Simulation summary

| compound | space group | system | method | calculated VBM–CBM gap [eV] | lab value |
|---|---|---|---|---|---|
| PbBr2 | R-3m | - | r2SCAN0 | 4.29 | PbBr2 (Pnma): band gap = 4.1 eV (8 K, two-photon excitation spectroscopy) |
| Fr2Ni3Te4 (110) surface | Fmmm | 11.4 Å film | BEEF-vdW | 0.00 | - |
| Ca5V4O15 | P321 | - | DFT (r2SCAN) | 1.95 | - |
| K2CuMnCl6 | I4/mmm | - | hybrid DFT (HSE06) | 1.34 | - |